Compound; Space group; System; Method; Remark; Result; lab value
lithium orthothioborate; Pnma; -; HSE06+D3; -; net magnetic moment 0.0 μB/atom; -
Pd4MgSc3; I4/mmm; -; r²SCAN; -; "interband ε2 (3 eV) 6.1; interband ε2 (5 eV) 12"; -
Heusler LiPd2Ge; Fm-3m; -; BLYP; -; volume 15 Å³/atom; -
Heusler SnMnCo2; -; -; B3LYP; in its own antiferromagnetic order; net magnetic moment 0.0 μB/atom; saturation moment per atom = 1.27 μB (saturation magnetisation)
Y6CaSe8; Fm-3m; -; r2SCAN+rVV10; -; "nearest neighbours (Y–Se) 2.86 Å; nearest neighbours (Ca–Se) 2.91 Å"; -
cubic Laves phase Co2Nb; -; at 300 kelvin; r²SCAN; -; "median free path (heat carriers) 20 nm; median speed (heat carriers) 2.2 km/s; median lifetime (heat carriers) 11 ps"; -
Al3Ga5AsSb7; Pmm2; -; r²SCAN; -; mean electron effective mass 0.13 m_e; -
SnSiSe3; P21/c; -; r2SCAN+rVV10; -; "mean Bader charge (Sn) 0.97 e; mean Bader charge (Si) 2.20 e; mean Bader charge (Se) -1.06 e"; -
Al3NiRu2; P-3m1; +4.5% (0001) biaxial strain; PBEsol; -; "density of states within about 0.2 eV of the Fermi level 0.253 states/eV per atom; energy relative to the unstrained cell 62.64 meV/atom; mean in-plane stress, positive in tension 16.37 GPa"; -
Zr2N2Se; P63/mmc; at 12 gigapascals; PBEsol; -; lowest optical phonon at the zone centre (negative if imaginary) 88.86 cm⁻¹; -
BaSb2; P21/m; -; r2SCAN+rVV10; -; bulk modulus 34 GPa; -
Ga4Sb3As; I-42m; H at an interstitial site, optimal growth conditions for forming the defect; r2SCAN+rVV10 with HSE06 band edges; -; "formation energy with Fermi level at valence band top (charge +1) 1.61 eV; formation energy with Fermi level at valence band top (charge 0) 2.34 eV; formation energy with Fermi level at valence band top (charge -1) 2.51 eV"; -
MgAu5Al; P4/mmm; -; PBEsol; without LO-TO splitting; highest zone-center phonon frequency 309 cm-1; -
copper cadmium germanium sulfide; I-42m; -; r²SCAN; -; "hole mass (in the ab plane) 0.90 m_e; hole mass (along c) 0.85 m_e"; -
lead monoselenide; P63/mmc; (11-20) slab, 6.3 Å slab; mTASK; -; surface electron affinity 3.7 eV; PbSe (Fm-3m): surface electron affinity = 4.2 eV
CsIOF4; Pnma; -; r²SCAN; -; "electrons per atom (filled shells, F 2p) 5.6; band centre from the valence band top (filled shells, F 2p) -2.52 eV"; -